First-principles data

Crystal	Space group	System	Method	Remark	Result	experiment
LaNiRuSi2	P4/nmm	-	PET-OMat-S (machine-learned potential)	-	compression modulus 124 GPa	-
Sc4GeO8 (100)	C2/m	slab thickness = 15.1 Å	r2SCAN+D3(BJ)-ATM	-	valence band maximum below the vacuum level 8.18 eV	-
Fe2Ni6Cu	C2/m	-	r2SCAN	-	partial DOS of Fe 3d states at EF per eV and Fe atom 0.49; partial DOS of Ni 3d states at EF per eV and Ni atom 0.68; partial DOS of Cu 3d states at EF per eV and Cu atom 0.16	-
Cu(111) in contact with TiSi-ended Ti5Si3(10−11)	-	-	r2SCAN+rVV10	-	W_sep 2.94 J/m2; work of adhesion (capped at twice the metal surface energy) 2.94 J/m2; wetting angle 54 °; interlayer distance at the interface 1.70 Å	-
TaN(11-20) [P-62m]/hexagonal BaAgSb(11-20)	-	-	r2SCAN+rVV10	-	shortest film–substrate distance 2.17 Å	-
Y6NiSe3S2	C2/m	-	r2SCAN	-	modulus of rigidity 48.2 GPa; Young's modulus 119 GPa; Poisson's ratio 0.23; crystal density 5.37 g/cm^3; bulk modulus −V(∂P/∂V) 73.6 GPa; universal anisotropy 0.40	-
Ba2IrAuN	P4/mmm	-	r2SCAN+rVV10	-	R at λ = 450 nm 37 %; R at λ = 550 nm 43 %; R at λ = 633 nm 42 %; R at λ = 650 nm 41 %	-
SrNiPtGa2	P4/nmm	-	r2SCAN	-	shortest Ni–Ga distance 2.41 Å; shortest Pt–Ga distance 2.56 Å; shortest Sr–Ni distance 3.23 Å	-
Mg2TaN3	C2/m	Mg antisite on the Ta site (Mg_Ta), Δμ at the growth limit of lowest defect ΔHf	r2SCAN with HSE06 band edges	further charges may be stable	E_form (EF at midgap) 1.34 eV	-
Ba2CePuO6	P21/c	-	r2SCAN	-	convex hull distance ΔE_hull 0.0 meV/atom; cohesive energy (E_coh) 6.22 eV per atom; crystal density 7.38 g/cm^3; formation energy per atom including spin-orbit coupling -3.408 eV per atom	-
half-Heusler ZrIrAs	-	-	r2SCAN	-	crystal density 10.37 g/cm^3; formation energy ΔEcp relative to the most competing phases -44 meV/atom; cohesive energy (E_coh) 6.29 eV per atom	-
Fe2Rh3Ir4	C2/m	193Ir Mössbauer effect	r2SCAN	-	average Mössbauer isomer shift (IS) referenced to iridium metal 0.44 mm/s	-
Ga2Ti2TaNbO12	Cmm2	(110) surface	r2SCAN+rVV10	-	E_surf 1.33 J/m2	-
C22H24CuN6O10	P-1	-	r2SCAN+rVV10	-	bandgap pressure coefficient αP 4.1 meV/GPa; calculated band-gap deformation potential dE_g/d ln V -0.07 eV; calculated derivative of the smallest direct gap with respect to ln V 3.43 eV; bulk modulus −V(∂P/∂V) 17.5 GPa	-
Rb2HgF6	Fm-3m	-	r2SCAN	-	principal component of the electric field gradient at the rubidium site 0.00 ×10²¹ V/m²; principal component of the electric field gradient at the fluorine site 20.0 ×10²¹ V/m²; asymmetry parameter η of the F EFG tensor 0.00	-
SrPbF6	R-3	-	PET-MAD-S 1.6+D3(BJ) (machine-learned potential)	-	formation energy per atom -2.97 eV per atom	-
ScRuSbO6	P42nm	-	r2SCAN	-	maximum phonon frequency 769 cm^-1; phonon band centre 394 cm^-1; Debye temperature from the mean phonon frequency 756 K; maximum phonon gap 44 cm^-1; zero-point energy 73.3 meV/atom; cv at 298 K 0.452 J g⁻¹ K⁻¹	-
HfTaNi4Si4	Cmmm	-	PBEsol	-	density of states within about 0.4 eV of the Fermi energy 0.547 states/eV per atom; G_VRH 83.63 GPa; VRH-averaged elastic modulus E 220.6 GPa; highest Γ-point phonon frequency of the simulation cell 546.1 cm^-1; formation energy referenced to the I4/mmm phases of HfNi2Si2 and TaNi2Si2 5.264 meV/atom; Poisson's ratio from the Hill-averaged bulk and shear moduli 0.319	-
Sr5CaS6	C2/m	-	r2SCAN+rVV10	-	electron effective mass along a direction 2° from [10−1] 0.43 m_e; electron effective mass perpendicular to that direction 0.42 m_e	-
ErRuSi	Pnma	-	r2SCAN	-	shortest Ru–Si distance 2.44 Å; shortest Er–Ru distance 2.90 Å	-
Y2Cu3GaGe4	C222	Li substituting for Cu (4-fold site), 1 in 9	HSE12	-	density of states within about 0.4 eV of the Fermi energy 0.127 states/eV per atom	-
Sr3Zn2Al7	R-3m	-	r2SCAN	-	electronic density of states at the Fermi level N(EF) 0.36 per eV per atom	-
Li3AlF6	Pna21	calculated at 300 K	r2SCAN	-	κL,a 2.0 W/(m K); b-axis lattice thermal conductivity 2.6 W/(m K); κ_lat (c axis) 3.0 W/(m K)	-
wurtzite-derived Mg2SbN3	-	p-type carriers	r2SCAN with spin–orbit coupling	-	maximum PF/τ at 300 K 10 ×10¹⁰ W/(m K² s); maximum PF/τ at 600 K 29 ×10¹⁰ W/(m K² s); maximum PF/τ at 900 K 39 ×10¹⁰ W/(m K² s)	-
CaPd2Zn2	P4/mbm	In dopant on a Pd site (In_Pd), on 1 of 12 sublattice sites	r2SCAN	doubtful	substitutional energy 1.50 eV	-
SrCaBi2O6	R3	under biaxial strain of -1.5% in the (10-10) plane	r2SCAN	-	lowest optical-branch frequency at the BZ center (negative for an imaginary mode) 86.10 cm^-1; average high-frequency dielectric constant 4.585; static refractive index n(0) averaged over directions 2.141	-
Ni2CuSn	I4/mmm	-	PET-OMat-S (machine-learned potential)	-	volume per atom 13.3 Å³ per atom	Ni2CuSn (Fm-3m): volume = 13.05 Å³/atom (diffraction)
La2AgIn3	P3m1	-	r2SCAN	-	compression modulus 58 GPa	-
BaPt2SbAs	P21/m	-	r2SCAN	-	crystal density 10.6 g/cm^3	-
BaZnTi2O6	C2/c	-	r2SCAN	without LO-TO splitting	maximum zone-center phonon frequency (no LO-TO splitting) 861 cm^-1	-
ordered Cd0.5Zn0.5S	P-4m2	-	full matrix elements in PBEsol, on HSE06's bands	-	electron mobility μe (full matrix elements) 400 cm2/V·s	-
ordered V2Ga0.5Al0.5	Cmmm	-	r2SCAN	-	occupation n_3p per Al atom 2.4; centre of gravity of the occupied Al 3p states with respect to the Fermi energy -2.84 eV	-